Computed values

* SnHfPt2 in #63: r2SCAN ΔH_f -0.91 eV per atom
* AgHgInS3 in C2221: r²SCAN+rVV10 ΔH_f -0.43 eV per atom
* MnV3P4O16 in #6: r²SCAN+U ΔH_f -2.48 eV per atom
* Li2Mo2O11Se2 in #31: r²SCAN+D3 ΔH_f -1.73 eV per atom
* CuK3F6 in #2: r2SCAN ΔH_f -2.57 eV per atom
* Ga3AlY4O12 in #2: r2SCAN ΔH_f -3.21 eV per atom
* ScB3 in #51: r2SCAN ΔH_f -0.62 eV per atom
* Ni9Ti2Sb in #123: r2SCAN ΔH_f -0.33 eV per atom
* MgHgZn3Se5 in R3m: PBEsol+D3 (remark: doubtful: it includes the strain energy of another functional's geometry) ΔH_f -0.60 eV per atom
* SnLaSr2O in #123: r2SCAN ΔH_f -1.62 eV per atom
* Ga3Pd in #63: r2SCAN ΔH_f -0.32 eV per atom
* KSbO3 in Pm-3m: r2SCAN ΔH_f -1.69 eV per atom
* InY3Mg2 in #164: PET-OMat-S (machine-learned potential) ΔH_f -0.28 eV per atom
* antifluorite Na2S: r2SCAN ΔH_f -1.27 eV per atom; vs measured: formation enthalpy = -372 kJ/mol, or -1.29 eV/atom (cubic, 298 K)
* Pt2B in P63/mmc: rVV10 ΔH_f -0.12 eV per atom
* AlPbCl5 in #15: r²SCAN+rVV10 ΔH_f -1.60 eV per atom
* Sn4FeY2 in #38: r2SCAN ΔH_f -0.43 eV per atom
* MgHfZrIn in Pmmm, 2 + 2 superlattice: HSE06 ΔH_f -0.14 eV per atom
* InCu6Ag in #187: PBEsol ΔH_f 0.04 eV per atom
* GaPtCoMn in #216: mBEEF (remark: doubtful: it includes the strain energy of another functional's geometry) ΔH_f -0.64 eV per atom
* Bi3CaO4Br3 in #107: r²SCAN+rVV10 ΔH_f -1.66 eV per atom
* YLaP2 in #166: MACE-MPA-0 (machine-learned potential) ΔH_f -1.61 eV per atom
* kagome-staircase V2Ni3O8: BLYP ΔH_f -1.75 eV per atom
* RuLa3 in #63: r2SCAN ΔH_f -0.21 eV per atom
* Pb3Sr2O8 in #12: AM05 ΔH_f -1.65 eV per atom
* In2Ir2Sr in #139: PET-OMat-S (machine-learned potential) ΔH_f -0.32 eV per atom
* Cu2ZnSn0.125Ge0.875S4 in #82, substitutionally disordered alloy: r2SCAN ΔH_f -0.57 eV per atom
* IrF3 in #12: r²SCAN+rVV10 ΔH_f -1.44 eV per atom; vs measured: Ir2F6 (R-3c): formation enthalpy = -1013 kJ/mol (0 K)
* NaHBrI in Pm: rSCAN (remark: doubtful: it includes the strain energy of another functional's geometry) ΔH_f -0.94 eV per atom
* InNi2CoSb in #156: RPA@r²SCAN ΔH_f 0.01 eV per atom
* SnZn2Cu4GeSe8 in #5: MACE-MPA-0 (machine-learned potential) ΔH_f -0.38 eV per atom
* K4MnO4 in P-1: r²SCAN+U ΔH_f -1.69 eV per atom